1. CaAs₂O₆ [No. 193]: hybrid DFT (HSE06) theoretical minimum direct band gap 5.95 eV
2. Y₄N₃F₃ [No. 199]: hybrid DFT (HSE06) theoretical minimum direct band gap 3.35 eV, theoretical band gap with SOC 3.22 eV
3. C₁₆H₁₂N₂S [No. 2]: hybrid DFT (HSE06) theoretical minimum direct band gap 3.84 eV, theoretical band gap with SOC 3.82 eV
4. Cs₂PBr₅ [No. 107]: hybrid DFT (HSE06) theoretical minimum direct band gap 3.41 eV
5. ZnGa₂SiSb₄ [No. 17]: HSE06+D3 theoretical minimum direct band gap 0.82 eV, theoretical band gap with SOC 0.47 eV, D_calc 5.54 g/cm³, signed distance to the hull of all other phases (positive above) 41 meV/atom
6. KLiSnAs₂ [No. 12]: hybrid DFT (HSE06) theoretical minimum direct band gap 0.64 eV, theoretical band gap with SOC 0.59 eV, theoretical lowest direct bandgap including spin-orbit interaction 0.59 eV
7. KCoTeO6 [P312]: r2SCAN+U theoretical minimum direct band gap 0.96 eV, theoretical band gap with SOC 0.88 eV
8. BaIn2O4 [Pnma]: hybrid DFT (HSE06) theoretical minimum direct band gap 3.49 eV, theoretical band gap with SOC 3.36 eV; vs lab value: BaIn2O4 (monoclinic, P21/c): band gap = 2.8 eV (powder, diffuse reflectance)
9. SrAg₃Ti₄O₁₂ [No. 204]: hybrid DFT (HSE06) theoretical minimum direct band gap 1.76 eV
10. Ni₂SnO₄ [No. 227]: hybrid DFT (HSE06) theoretical minimum direct band gap 2.21 eV
11. BaMoO4 [I41/amd]: hybrid DFT (HSE06) theoretical minimum direct band gap 5.46 eV, theoretical band gap with SOC 5.42 eV; vs lab value: BaMoO4 (scheelite, I41/a): optical gap = 4.5 eV (powder, ball-milled 5 h at 500 rpm, crystallite size 24 nm, UV-Vis absorption), optical gap = 4.47 eV (powder, ball-milled 30 min at 850 rpm, crystallite size 27 nm, UV-Vis absorption)
12. Ag₂GaBSe₄ [No. 82]: hybrid DFT (HSE06) theoretical minimum direct band gap 1.94 eV, theoretical band gap with SOC 1.88 eV, D_calc 5.76 g/cm³, signed distance to the hull of all other phases (positive above) 25 meV/atom
13. CuHg₂GaSe₄ [No. 82]: hybrid DFT (HSE06) theoretical minimum direct band gap 0.49 eV, theoretical band gap with SOC 0.39 eV, theoretical lowest direct bandgap including spin-orbit interaction 0.39 eV
14. Ca5Sn2Te2 [Cmce]: hybrid DFT (HSE06) theoretical minimum direct band gap 1.33 eV, theoretical band gap with SOC 1.25 eV, theoretical lowest direct bandgap including spin-orbit interaction 1.31 eV
15. K2GaCl4F [P4/mmm]: hybrid DFT (HSE06) theoretical minimum direct band gap 4.95 eV, theoretical band gap with SOC 4.81 eV
16. Sr2GeO4 [P21/c]: hybrid DFT (HSE06) theoretical minimum direct band gap 5.52 eV
17. Ga₆Cr₄Se₁₅ [No. 8]: hybrid DFT (HSE06) theoretical minimum direct band gap 0.76 eV
18. Bi3InSn2Se8 [C2/m]: hybrid DFT (HSE06) theoretical minimum direct band gap 0.74 eV, theoretical band gap with SOC 0.09 eV, theoretical lowest direct bandgap including spin-orbit interaction 0.17 eV
19. ordered AmZr₀.₅Ti₀.₅O₃ [No. 87]: hybrid DFT (HSE06) theoretical minimum direct band gap 0.59 eV
20. indium vanadate (InVO₄) [No. 63], on the r2SCAN structure: B3LYP theoretical minimum direct band gap 4.98 eV
21. Ba₂SmInTe₅ [No. 36]: hybrid DFT (HSE06) (remark: 4f levels left out) theoretical minimum direct band gap 1.35 eV, theoretical band gap with SOC 1.13 eV, theoretical lowest direct bandgap including spin-orbit interaction 1.13 eV
22. SrSnS₂ [No. 31]: hybrid DFT (HSE06) theoretical minimum direct band gap 1.11 eV, theoretical band gap with SOC 1.04 eV, theoretical lowest direct bandgap including spin-orbit interaction 1.07 eV
23. ordered Cs₀.₅Rb₀.₅IO₃ [No. 6]: hybrid DFT (HSE06) theoretical minimum direct band gap 4.06 eV, theoretical band gap with SOC 3.98 eV, theoretical lowest direct bandgap including spin-orbit interaction 3.98 eV
24. ordered Mg₀.₂₅Cd₀.₂₅Zn₀.₅Te [No. 121]: GW (G0W0 from r2SCAN) theoretical minimum direct band gap 2.63 eV, Z factor at the valence band edge 0.78, QP weight at the CBM 0.80, theoretical band gap with SOC 2.36 eV, theoretical lowest direct bandgap including spin-orbit interaction 2.36 eV
25. Ge₃TeSe₂ [No. 12]: hybrid DFT (HSE06) theoretical minimum direct band gap 0.33 eV, theoretical band gap with SOC 0.09 eV
26. Li2InAlTe4 [I-4]: r2SCAN+rVV10 theoretical minimum direct band gap 2.34 eV, theoretical band gap with SOC 1.90 eV
27. ilmenite-type magnesium titanate: DFT (r2SCAN) theoretical minimum direct band gap 4.08 eV; vs lab value: band gap = 3.7 eV (298 K)
28. TeSe₂ [No. 164]: HSE06+D3 theoretical minimum direct band gap 0.06 eV, D_calc 6.25 g/cm³, signed distance to the hull of all other phases (positive above) 42 meV/atom
29. Ca₆Te₅ [No. 12]: hybrid DFT (HSE06) theoretical minimum direct band gap 0.89 eV, theoretical band gap with SOC 0.75 eV, theoretical lowest direct bandgap including spin-orbit interaction 0.88 eV
30. LiGaGeO4 [R-3]: hybrid DFT (HSE06) theoretical minimum direct band gap 4.77 eV, theoretical band gap with SOC 4.75 eV
31. Rb₃La₃USe₈ [No. 166]: hybrid DFT (HSE06) theoretical minimum direct band gap 2.74 eV
32. KBiO₂ [No. 15]: GW (G0W0 from r2SCAN) theoretical minimum direct band gap 3.44 eV, Z factor at the valence band edge 0.77, QP weight at the CBM 0.82, theoretical band gap with SOC 3.38 eV, theoretical lowest direct bandgap including spin-orbit interaction 3.38 eV